Calculated properties

MgAlNpO6 (P-31c) by DFT (r2SCAN) → electron mass (in the ab plane) 23 m_e, electron mass (along c) 36 m_e
Nb2Co2InSb (I-42d) by DFT (r2SCAN) → highest polar longitudinal frequency 313 cm-1
Tl2Hg3S4 (C2/c) by rev-vdW-DF2 → lattice constant a 11.681 Å, lattice constant b 6.758 Å, lattice constant c 13.205 Å, cell angle β 114.86 degrees
YAu2ZnAl (I-4m2) by DFT (r2SCAN) → elastic constant (C11) 107 GPa, elastic constant (C12) 106 GPa, elastic constant (C13) 98.9 GPa, elastic constant (C33) 162 GPa, elastic constant (C44) 42.8 GPa, elastic constant (C66) 43.3 GPa
ordered Ge0.5Si5.5C (Cm), point defect V(Si)^0 (site 11 of 11), 28-atom cell, chemical potentials of the pure elements by DFT-PBEsol → defect formation energy 2.38 eV
Hf3Zn2Al (P4/mmm) by DFT (r2SCAN) → electrons per atom (filled shells, Hf 5d) 3.5, band centre from the Fermi level (filled shells, Hf 5d) -2.00 eV, electrons per atom (filled shells, Zn 3d) 9.9, band centre from the Fermi level (filled shells, Zn 3d) -7.41 eV, electrons per atom (filled shells, Al 3p) 2.3, band centre from the Fermi level (filled shells, Al 3p) -3.13 eV
L12 Ni3Ge by DFT (r2SCAN) → theoretical band gap 0.00 eV
CrMnAs (P4/nmm) by DFT (r2SCAN) → resistivity times mean free path along worst axis 151 ×10⁻¹⁶ Ω m²
Nb2Se on 3C-SiC(001) by r²SCAN with HSE06 band edges (remark: this method failed its lab check) → electron barrier 0.15 eV, hole barrier 2.08 eV
V(BF4)2 (C2/m) by r²SCAN+U+rVV10 → net moment 0.27 μB/atom
ordered Mg0.25Hg0.25Zn0.5Te0.75Se0.25 (Cm) by SevenNet-0 (machine-learned potential) → transverse speed of sound in a polycrystal 1.553 km/s, elastic Debye temperature 165.9 K
(100) ordered Sn0.25Ge0.5Si0.25 surface (I-42d) by r²SCAN+rVV10 → surface energy 1.13 J/m2
Pb2B2O5 (P1) by DFT (r2SCAN) → energy above hull 0.0 meV/atom, cohesive energy 5.64 eV/atom, density 7.04 g/cm³, formation energy with spin-orbit coupling -1.994 eV/atom
TcMn4Ge3 (P-31m) by DFT (r2SCAN) → energy of formation -0.20 eV/atom
(010) Sc2V3O8 surface (P-1), terminated by O over O and ScV by r²SCAN+U → filled surface states above valence top 0.24 eV, tensile surface stress averaged over directions 1.5 N/m
NbRuSi (P-6m2) by rev-vdW-DF2 → volume 15.0 Å³/atom
Sr3CoScO6 (R-3c), T/K = 300 by r²SCAN+U → median free path (heat carriers) 23 nm, median speed (heat carriers) 3.6 km/s, median lifetime (heat carriers) 7.1 ps
monoclinic HfO2 (P21/c), (Ba(Hf)–H(i)) defect complex by hybrid DFT (HSE06) (remark: the host may rearrange around Ba_Hf–H_i(+1); the host may rearrange around Ba_Hf(0)) → binding energy (positive if they attract) (Ba_Hf(0) + H_i(+1) → Ba_Hf–H_i(+1)) 0.46 eV
Y2ZnO4 (C2/m), point defect V(Y), Wyckoff position 4i (0.11, 0, 0.45) by r²SCAN with HSE06 band edges → unpaired electrons (charge +3) 0.00, unpaired electrons (charge 0) 1, unpaired electrons (charge -1) 0.00, unpaired electrons (charge -2) 1, unpaired electrons (charge -3) 0.00
Zr3PdS (Cmcm) by DFT (r2SCAN) → mean Bader basin volume (Zr) 16.8 Å³, mean Bader basin volume (Pd) 27.4 Å³, mean Bader basin volume (S) 21.0 Å³
MgZnSe2 (Pmc21), V on Mg's site by r²SCAN+rVV10 with HSE06 band edges → zero phonon line (hole capture at charge 0) 1.72 eV, relaxation energy (hole capture at charge 0) 0.48 eV, mean phonon energy (hole capture at charge 0) 22 meV, lower bound on the Huang Rhys factor (hole capture at charge 0) 21.4, classical barrier to nonradiative capture (hole capture at charge 0) 0.80 eV, emission peak if radiative (hole capture at charge 0) 1.24 eV
BaSiF6 (R-3m) by hybrid DFT (HSE06) → volume 13.3 Å³/atom; vs experimental value: volume = 13.08 Å³/atom (diffraction)
LaYGeSe (R3m), point defect P(Ge), 1 out of 7 by hybrid DFT (HSE06) (remark: doubtful: the average over energy may be far from the value at the Fermi level itself, and can even change the other way) → density of states within about 0.4 eV of the Fermi level 0.137 states/eV per atom
Ti5Bi2 (C2/m) by DFT (r2SCAN) → bulk modulus 106 GPa
BaYMn2O5 (P4/nmm), point defect V(Mn)^0, 2c site (0.25, 0.25, 0.26), under Mn-rich conditions by r²SCAN+U → unrelaxed formation energy 4.72 eV, change of net moment 5.7 μB
LiCu2Au8 (C2/m) by DFT (r2SCAN) → width of the hyperbolic range of photon energy 0.00 eV, chroma C* 13, lightness L* 84, redness a* 3, yellowness b* 12, least plasma energy over polarisations 6.79 eV
Co2IrAl4 (R-3m) by DFT (r2SCAN) → states at the Fermi level per eV per atom of its element (Co 3d) 1.12, states at the Fermi level per eV per atom of its element (Ir 5d) 0.46, states at the Fermi level per eV per atom of its element (Al 3p) 0.24
amorphous N0.5714Si0.4286, point defect Na(i), avg. over sites by hybrid DFT (HSE06) (remark: this method missed its lab check in oxides; a learned potential made the glass; only 1 of 6 sites gave a value) → vertical level above valence band (charge 0 to +1) 1.33 eV, vertical level below conduction band (charge 0 to +1) 2.85 eV
Zr4V3CrGe4 (C2/m), external pressure of 15 GPa by PET-OMAD-S (machine-learned potential) → lowest optical phonon at the zone centre (negative if imaginary) -50.24 cm⁻¹
LiBr·H2O (Cmcm) by DFT (r2SCAN) → electron mass (along b) 0.37 m_e, electron mass (along c) 0.39 m_e, electron mass (along a) 0.47 m_e
SnIrO4 (Cmmm) by DFT (r2SCAN) → interband ε2 (3 eV) 3.1, interband ε2 (5 eV) 3.6
Mg2Ga (P31c), point defect Si(Ga) (9-fold site), 1 out of 18 by DFT (r2SCAN) (remark: doubtful: the cells may differ in a second way, such as a distortion that only some of them made, so their differences needn't come from the stated change) → substitution energy 0.33 eV